Calculated properties

Formula  Symmetry  Case  Method  Remark  Result  experiment
Bi2MoO6  Pca21  -  r²SCAN, an upper bound  -  E_nonpolar − E_polar 56.4 meV per atom; polarisation switching energy barrier E_b 56.4 meV per atom  -
Zn2SiSe4  No. 121  -  r2SCAN meta-GGA  -  mean energy of the longitudinal polar phonons 29 meV  -
Ta2SnB  No. 194  -  r2SCAN meta-GGA  -  λ_dip (reflectance) 520 nm; minimum reflectance of the dip 40 %  -
Mg4GaSn  No. 12  -  r2SCAN meta-GGA  -  density of states at the Fermi energy including spin-orbit interaction 0.40 per eV per atom  -
orthorhombic Y2W3O12  Pbcn  (011) surface, ending in O (out of 3 O) over O, WO, O, O, O, 2 O (out of 3 O) and O  r2SCAN meta-GGA  -  surface energy per unit area 0.63 J/m^2  -
VNi6Si  No. 123  -  r2SCAN meta-GGA  metallic, and in good metals electrons carry most of the heat  ratio of bulk modulus to shear modulus 2.13; compressional wave velocity 6.78 km s⁻¹; shear sound velocity 3.65 km s⁻¹; mean sound speed 4.07 km s⁻¹; Debye temperature (Θ_D) 551 K; minimum phonon thermal conductivity 1.6 W m-1 K-1  -
MnNiRh2  I-4m2  -  r2SCAN meta-GGA  -  formation energy per atom -0.17 eV/atom  -
MnTeO4  No. 13  -  HSE06 hybrid DFT  -  largest atom-resolved magnetic moment 4.19 μB; saturation magnetization 0.00 T; energy advantage of parallel spin alignment over the best alternative arrangement -24.7 meV per magnetic atom  -
CsCl-type RhIn  Pm-3m  neutral Rh vacancy, Rh-rich  r2SCAN meta-GGA  -  unrelaxed formation energy E_f 0.84 eV; change in total magnetic moment 0.0 μB  -
C6H8N2O4  No. 14  -  r²SCAN+rVV10  -  mean Bader effective charge Q_B of C 0.93 e; mean Bader effective charge Q_B of H 0.25 e; mean Bader effective charge Q_B of O -1.24 e; mean Bader effective charge Q_B of N -1.31 e  -
RbHgBrF2  No. 11  -  r²SCAN+rVV10  -  electric field gradient V_zz at Rb 4.13 ×10²¹ V/m²; asymmetry parameter of the electric field gradient at Rb 0.26; unsigned quadrupole coupling constant (QCC) of Rb 13.3 MHz; highest pure quadrupole resonance frequency of rubidium 6.74 MHz; electric field gradient V_zz at Br 39.2 ×10²¹ V/m²; asymmetry parameter of the electric field gradient at Br 0.02  -
Sr2Ru3O8  No. 12  -  r2SCAN meta-GGA  -  vibrational Helmholtz energy A_vib at 50 K 63 meV per atom; vibrational Helmholtz energy A_vib at 100 K 61 meV per atom; vibrational Helmholtz energy A_vib at 200 K 51 meV per atom; vibrational Helmholtz energy A_vib at 298 K 34 meV per atom; vibrational Helmholtz energy A_vib at 600 K -55 meV per atom; vibrational Helmholtz energy A_vib at 1000 K -230 meV per atom  -
Sn6Ge7Pb3  No. 6  -  r²SCAN+rVV10  -  density of states within about 0.4 eV of the Fermi energy 0.184 states/eV per atom  -
SnGe3  No. 115  (1 0 3)-oriented surface  r2SCAN meta-GGA  -  surface energy per unit area 0.87 J/m^2  -
Pnma TiSi(110) on Fm-3m GeTe(110)  -  -  r²SCAN+rVV10  this method failed a lab check: work of separation  W_sep 1.37 J/m^2  -
CsMg3CdAs3  No. 25  Mg_{Cd}^{×} center, 32 atoms per supercell  DFT-LDA  -  computed largest energy gap near the Fermi level 1.030 eV; computed electronic gap between occupied and empty levels 1.030 eV  -
tetragonal diiron boride  No. 140  -  MS2  -  lattice parameter along the a axis 5.026 angstrom; c 4.256 angstrom  a = 5.109, c = 4.249 Å (tetragonal I4/mcm, 0 K)
Th2SnO2  No. 139  -  r2SCAN meta-GGA  -  G-modulus 46 GPa; E-modulus 121 GPa  -
Sc4PSe3  Cmmm  -  DFT (PBEsol)  -  net spin moment 0.00 μB per atom  -
La3Zn2In  No. 123  -  r2SCAN meta-GGA  -  net spin moment 0.04 μB per atom  -
Fe2Pd3Au  No. 123  (1 0 0)-oriented surface, half a plane of Fe2Au termination above 3 Pd  r2SCAN meta-GGA  -  direction-averaged surface stress (tensile positive) 1.8 N/m  -
KTaxNb1−xO3 (x = 0.25)/BaTiO3 heterostructure on a (001) Ba0.5Pb0.5Hf0.25Sn0.75O3 substrate  -  -  a dielectric-dependent hybrid with spin–orbit coupling  -  valence band offset ΔE_v (positive if lower in BaTiO3) -0.0646 eV; computed band gap of KTa0.25Nb0.75O3 2.79 eV; computed band gap of BaTiO3 3.00 eV  -
Sc2MnRu5B2  No. 127  ruthenium-99 Mössbauer spectra  r2SCAN meta-GGA  -  average isomer shift relative to Ru metal -0.13 mm/s  -
Hf2CuZn  Fm-3m  -  r2SCAN meta-GGA  -  ⟨V_Bader⟩(Hf) 16.0 Å³; ⟨V_Bader⟩(Cu) 18.4 Å³; ⟨V_Bader⟩(Zn) 18.8 Å³  -
AgP15  No. 2  at T = 600 K  r²SCAN+rVV10  -  phonon thermal conductivity (κ_ph) 1.5 W m-1 K-1; isotopically pure lattice thermal conductivity 1.5 W m-1 K-1; lattice thermal conductivity at a crystallite size of 100 nm 1.3 W m-1 K-1; thermal diffusivity of the lattice 0.78 mm²/s; isochoric volumetric heat capacity 1.95 MJ/(m³ K); heat-capacity-weighted anharmonic linewidth-to-frequency ratio in percent 3.6  -
Al6N5As  R3  -1% biaxial strain in the (0001) plane  DFT (PBEsol)  -  volume 11.9 Å^3/atom  -
NaLi3TiS4  No. 215  -  TASK  -  hole conductivity effective mass (directional harmonic mean) 1.998 mₑ  -
AgRuF7  No. 14  -  r²SCAN+rVV10 and HSE06  -  max. polar LO freq. 729 cm-1  -
Fm-3m YP(100) on P-3m1 TiS2(0001)  -  -  r²SCAN+rVV10 with HSE06 band edges  this method failed a lab check: a barrier's change between two metals on one substrate  E_c − E_F at the interface 0.260 eV; E_F − E_v at the interface 0.355 eV  -
C14H13F2N3O2S  P-1  -  r²SCAN+rVV10  -  energy above the convex hull 312 meV per atom; cohesive energy E_c 4.89 eV/atom; ρ_calc 1.63 g/cm^3  -
Li2HfPd2  I4/mmm  -  r2SCAN meta-GGA  -  formation energy per atom -0.54 eV/atom  -
Sr8Cr3RuO16  No. 97  -  r²SCAN+U  -  G-modulus 80.3 GPa; E-modulus 201 GPa; transverse contraction ratio 0.25; ρ_calc 5.45 g/cm^3; bulk modulus 136 GPa; elastic anisotropy index Aᵁ 0.06  -